At the r²SCAN+rVV10, from the optical spectrum level, orthorhombic NaSrPo₃ in Cmcm shows a conduction-electron plasma energy of 5.67 eV. At the DFT (PBE) level, rhombohedral AlBP₂ in R3m (+1.6% [0001] uniaxial strain, lateral dimensions fixed) shows a calculated direct gap Eg,dir of 1.488 eV. According to r²SCAN+rVV10, orthorhombic LuS₃ in Cmcm has a density ρ of 6.02 g/cc, an energy relative to the most stable decomposition products of 153 meV per atom, a cohesion energy of 4.76 eV atom⁻¹ and a total density of states (TDOS) at EF of 0.15 per eV per atom. Measurements on Ti3Al (P63/mmc) find a volume of 16.72 Å³/atom (300 K, diffraction). According to DFT (PBE), L12 trititanium aluminide in Pm3̄m has a V/N of 16.6 Å^3/atom. According to MEAM (force field), B1 titanium monocarbide (sheared by +1.12% between the [110] and [001] axes) has a total energy per atom referenced to zero strain of 0.546 meV per atom and a shear component of the stress tensor of 1.446 GPa. In the lab, InN (P63mc) shows a band gap of 0.7 eV (photoluminescence). According to PBE0, indium(III) nitride has a calculated bandgap energy of 1.38 eV. At the r2SCAN meta-GGA level, tetragonal europium hydride chloride in P4/nmm shows an elongation of the Wulff shape of 1, a Wulff shape flatness of 2.4, a fraction of the Wulff shape covered by the predominant {hkl} family of 47 %, an area-averaged γ of the equilibrium crystal shape (ECS) of 0.39 J/m^2, a formation energy ΔEf for a 5 nm crystallite of -1.710 eV atom⁻¹ and a sphericity Ψ of the equilibrium particle shape of 0.82. At the r2SCAN meta-GGA level, monoclinic Pr₂Ni₅B₄ in C2/m shows a density ρ of 7.50 g/cc, an energy relative to the most stable decomposition products of -1 meV per atom and a total density of states (TDOS) at EF of 0.46 per eV per atom.